First-principles data

phonons alone in r2SCAN, at 300 K run on zirconium monoarsenide (#194) finished: electron λ_mfp (300 K, r2SCAN) = 3.8 nm
an optimally tuned hybrid (PBE-based) run on BaCuScSe3 (Cmcm) finished: tuned SR EXX fraction = 33.9 %, position variance ⟨r²⟩ − ⟨r⟩² of the tuning Wannier function = 2.71 Å²
DFT (PBEsol) run on ScAlN2 (P-4m2), -0.75% biaxial strain in the (100) plane finished: harmonic mean of the directional hole effective masses = 1.864 m_e, strain energy E_s = 1.499 meV atom⁻¹, average in-plane stress (tensile positive) = -2.480 GPa
DFT (r2SCAN) run on KAlSi (#129) finished: net magnetization = 0.00 μ_B/atom
DFT (PBEsol) run on lithium cyanamide (#139), shear strain of +5.4% between the [100] and [001] directions finished: frequency of the lowest Γ-point optical mode (negative values denote imaginary frequencies) = 284.6 1/cm, average lattice thermal conductivity at 300 K = 15.73 W m-1 K-1, phonon thermal conductivity perpendicular to the c-axis at 300 K = 16.80 W m-1 K-1, directionally averaged lattice thermal conductivity at 300 K without isotope scattering = 16.00 W m-1 K-1
DFT (r2SCAN) run on Hf6Pd3Au4Sn7 (#146) finished: heat of formation = -0.58 eV per atom
PBEsol+DMFT at 600 K with a fixed double counting, paramagnetic run on Mn3Ni4Al (#229), double counting: fixed, kelvin: 600 finished: energy gap from paramagnetic DMFT = 0.0 eV, maximum single-axis long-lived local moment of the paramagnetic phase from DMFT = 3.6 μ_B, largest DMFT instantaneous local moment m_inst along the spin quantisation axis = 3.73 μ_B
hybrid DFT (HSE06) run on K2Mg2Si2O7 (#162) finished: calculated smallest valence-to-conduction band separation at the same k-point = 7.08 eV
DFT (r2SCAN) run on L12 NbIr3 finished: electron-phonon resistivity at 300 K = 7.8 μΩ-cm
r2SCAN+U run on Na2VBr2Cl2 (Cmmm) finished: net magnetization = 0.00 μ_B/atom
PBE+D3(BJ) run on Hf2VS6 (#12), freestanding sheet, 2 layers thick finished: cleavage energy E_cl = 0.45 J m-2
DFT (r2SCAN) run on Y9Ir7 (#148) finished: net magnetization = 0.00 μ_B/atom
r2SCAN+U run on NaLaCoWO6 (#4) finished: density ρ = 6.86 g/cm3, formation energy ΔE_cp relative to the most competing phases = -10 meV atom⁻¹
DFT (r2SCAN) run on AuSb7Te (#156) finished: spectral width of the hyperbolic region = 0.00 eV, C* = 1, perceptual lightness L* = 89, a* = 0.00, CIELAB yellow-blue coordinate b* = 1, lowest plasma energy ħω_p over all polarisations = 3.80 eV
DFT (r2SCAN) run on GdAlF6 (#148) finished: mean atomic volume = 14.8 Å³ per atom
DFT (r2SCAN) run on W2BeB2 (#65) finished: net magnetization = 0.00 μ_B/atom
DFT (r2SCAN) run on chalcopyrite copper indium diselenide finished: compression modulus = 61 GPa; vs observed: bulk modulus 53.6 GPa (chalcopyrite)
hybrid DFT (HSE06) run on CdGa4Sb4Te (#44) finished: calculated smallest valence-to-conduction band separation at the same k-point = 0.86 eV; vs observed: CdGa4Sb4Te (alloy, F-43m): band gap 0.8 eV (300 K, handbook value)
DFT (r2SCAN) run on CuTaW2 (#99) finished: frequency of the lowest Γ-point optical mode (negative values denote imaginary frequencies) = 116.5 1/cm
DFT (PBEsol) run on Ti2RuAl (#123) finished: electronic DOS in a window of about ±0.2 eV centered on the Fermi energy = 0.979 states/eV per atom, mean magnitude of the group velocity on the Fermi surface = 2.395 10⁵ m/s, G_H = 52.72 GPa, aggregate Young's modulus Y (VRH) = 142.6 GPa, C11 = 220.4 GPa, C12 = 130.1 GPa
PET-OMAD-S (machine-learned potential) run on zircon-type scandium arsenate (#141) finished: G_H = 70.13 GPa, aggregate Young's modulus Y (VRH) = 181.7 GPa, C11 = 240.8 GPa, C12 = 56.27 GPa, C13 = 109.8 GPa, C33 = 347.4 GPa
DFT (r2SCAN) run on LiMgAlH6 (R3) finished: density ρ = 1.28 g/cm3, formation energy ΔE_cp relative to the most competing phases = 29 meV atom⁻¹, crystal binding energy relative to isolated atoms = 2.54 eV per atom
PW91 run on Mg2HfGeO6 (#146) (remark: doubtful) finished: harmonic mean of the directional hole effective masses = 1.740 m_e
HSE (33% exact exchange) with PBEsol spin-orbit shift run on GaAs:Be ([Be] = 10^20 cm⁻³, growth temperature 900 °C, anion share 0.65) finished: acceptor level E_A = 0.0205 eV
LDA (charged gate) run on Br|Ge4Si2|Br at −3% strain with 8×10¹² electrons per cm² finished: Stark-effect gap shift ΔE_g = 182 meV, capacitance-equivalent thickness (CET) = 1.64 nm
r2SCAN+rVV10 run on Au3AsSe3 (#161) finished: mean atomic volume = 23.3 Å³ per atom
DFT (r2SCAN) run on YCdSn (I4/mmm) finished: density ρ = 6.98 g/cm3, crystal binding energy relative to isolated atoms = 3.42 eV per atom, DOS at E_F = 0.274 per eV per atom
PBE+D3(BJ) run on CsCl-type LaZn (#221) finished: electronic DOS in a window of about ±0.2 eV centered on the Fermi energy = 1.015 states/eV per atom, mean magnitude of the group velocity on the Fermi surface = 4.318 10⁵ m/s
r2SCAN+D4 run on HoO(IO3) (#29) (remark: without LO-TO splitting) finished: maximum zone-center phonon frequency (no LO-TO splitting) = 800 1/cm
DFT (r2SCAN) run on Zr2VCN2 (#156), with the lattice vectors of Ti2VCN2 finished: electronic DOS in a window of about ±0.2 eV centered on the Fermi energy = 0.305 states/eV per atom, direction-averaged Drude plasma frequency = 5.455 eV, ab-plane unscreened plasma frequency = 5.326 eV, ω_p ∥ c = 5.706 eV, orientationally averaged ρλ figure of merit = 10.52 10⁻¹⁶ Ω m², (ρλ)_ab = 10.52 10⁻¹⁶ Ω m²
DFT (PBEsol) run on magnesium antimonide (#164) finished: mean atomic volume = 25.8 Å³ per atom; vs observed: volume 26.18 Å³/atom (diffraction)
hybrid DFT (HSE06) run on Ag2PdO2 (#71) finished: calculated smallest valence-to-conduction band separation at the same k-point = 2.28 eV